Simulation summary

DFT-r2SCAN run on SrTeO4 (No. 15) finished: volume per atom = 14.3 Å^3/atom [experiment: SrTeO4 (Pbcn): volume = 15.40 Å³/atom (295 K, diffraction)]
DFT-r2SCAN run on Y3Au2Al4 (No. 12) finished: yttrium 4d density of states at the Fermi energy per eV per yttrium atom = 0.67, gold 5d density of states at the Fermi energy per eV per gold atom = 0.068, aluminum 3p density of states at the Fermi energy per eV per aluminum atom = 0.20
DFT-r2SCAN run on Li2TlLaO4 (No. 121) finished: energy above hull (E_hull) = 40 meV/atom, cohesion energy = 4.70 eV atom⁻¹, theoretical density = 6.75 g/cm3, ΔHf (incl. SOC) = -2.126 eV atom⁻¹
DFT-r2SCAN run on TaNiB2 (101) (No. 62), spin-unpolarized finished: vacuum work function = 4.54 eV
DFT-r2SCAN run on CaSc3Ga4 (No. 123) finished: calcium 3d density of states at the Fermi energy per eV per calcium atom = 0.26, scandium 3d density of states at the Fermi energy per eV per scandium atom = 0.72, gallium 4s density of states at the Fermi energy per eV per gallium atom = 0.029, gallium 4p density of states at the Fermi energy per eV per gallium atom = 0.20
DFT-r2SCAN run on La2Zn7In (No. 115) finished: electron occupation of the 5d subshell per lanthanum atom = 2.8, La 5d-band center vs. EF (occupied states) = -1.78 eV, electron occupation of the 4f subshell per lanthanum atom = 0.2, La 4f-band center vs. EF (occupied states) = -1.36 eV, electron occupation of the 3d subshell per zinc atom = 10, Zn 3d-band center vs. EF (occupied states) = -7.25 eV
HISS run on Zr2CuAs4 (No. 115) finished: bulk modulus K = 116 GPa
DFT-r2SCAN run on Sc3RhGa3Sn2 (No. 189) finished: ε″ (interband, 3 eV) = 20, ε″ (interband, 5 eV) = 9.1
DFT-HSE06 run on Hf2NbS5Te (No. 156) (remark: doubtful: it includes the strain energy of another functional's geometry) finished: E_f = -1.34 eV atom⁻¹
DFT-r2SCAN run on La9AlSn2 (101) (No. 123), terminated by a half-occupied layer of La over LaSn, 2 La and LaSn finished: vacuum work function = 2.76 eV
DFT-r2SCAN run on Ta4NbIn (C2/m) finished: elastic constant C11 = 238 GPa, elastic constant C12 = 144 GPa, elastic constant C13 = 146 GPa, elastic constant C22 = 240 GPa, elastic constant C23 = 144 GPa, elastic constant C33 = 265 GPa
DFT (LDA) run on CoCu3 (No. 129) finished: single-crystal elastic constant C13 = 178.1 GPa, single-crystal elastic constant C33 = 252.8 GPa, single-crystal elastic constant C44 = 113.7 GPa, magnetocrystalline anisotropy energy (positive for an easy axis) = -0.048 meV/atom, magnetocrystalline anisotropy energy density (positive for an easy axis) = -0.721 MJ/m³, orbital moment of the most magnetic element = 0.059 Bohr magnetons
r2SCAN+rVV10 run on Cd3PI2Cl (Pm) finished: E_f = -0.63 eV atom⁻¹
DFT-HSE06 run on CsYP2O7 (No. 14) finished: theoretical Eg = 6.94 eV
r2SCAN+rVV10 run on B2TeO5 (No. 15) finished: energy above hull (E_hull) = 90 meV/atom, cohesion energy = 5.62 eV atom⁻¹, theoretical density = 3.65 g/cm3, ΔHf (incl. SOC) = -1.938 eV atom⁻¹
r2SCAN+rVV10 run on non-crystalline silicon-nitrogen-hydrogen (43 at.% Si, 31 at.% N and 26 at.% H, ρ = 1.986 g/cm³) (remark: a learned potential made the glass; this method failed its lab check; its conductivities tend to be low) finished: AF thermal conductivity at 100 K = 0.292 W/(m K), AF thermal conductivity at 150 K = 0.414 W/(m K), AF thermal conductivity at 200 K = 0.499 W/(m K), AF thermal conductivity at 250 K = 0.560 W/(m K), AF thermal conductivity at 400 K = 0.664 W/(m K), AF thermal conductivity at 500 K = 0.700 W/(m K)
DFT-r2SCAN run on MgIr (No. 65) finished: electron occupation of the 5d subshell per iridium atom = 8.4, Ir 5d-band center vs. EF (occupied states) = -2.68 eV
r2SCAN with HSE06 band edges run on ζ-Nb2O5, hydrogen at an interstitial site (remark: further charges may be stable) finished: transition level ε(+/0) measured from the VBM = 3.62 eV, transition level ε(+/0) measured down from the CBM = 0.45 eV
DFT-r2SCAN run on LaPdMnGe2 (I-4m2), at 20 GPa (remark: doubtful; without LO-TO splitting) finished: highest phonon wavenumber at q = 0 (without LO–TO splitting) = 289 cm^-1
DFT-r2SCAN run on half-Heusler LiZnAs (F-43m) finished: electron occupation of the 3d subshell per zinc atom = 10, VBM-referenced center of mass of the occupied Zn 3d partial DOS = -7.31 eV, electron occupation of the 4s subshell per arsenic atom = 1.7, VBM-referenced center of mass of the occupied As 4s partial DOS = -11.10 eV, electron occupation of the 4p subshell per arsenic atom = 4.8, VBM-referenced center of mass of the occupied As 4p partial DOS = -2.81 eV
r2SCAN and r2SCAN+rVV10 run on YBiSe3 (No. 160) (remark: signs depend on the cell's orientation) finished: lattice contribution to the linear electro-optic coefficient r33 = 9.46 pm/V, lattice contribution to the linear electro-optic coefficient r22 = -5.91 pm/V, lattice contribution to the linear electro-optic coefficient r51 = -5.30 pm/V, lattice contribution to the linear electro-optic coefficient r13 = 1.34 pm/V
DFT-r2SCAN run on RbV5Se8 (No. 12) finished: volume per atom = 21.8 Å^3/atom
DFT-r2SCAN run on InAlP2 (001) covered by Sc3CoC4 finished: γ_int = -0.45 J/m²
DFT-r2SCAN run on K6Ge2O7 (No. 14) finished: effective mass of electrons = 0.46 m_e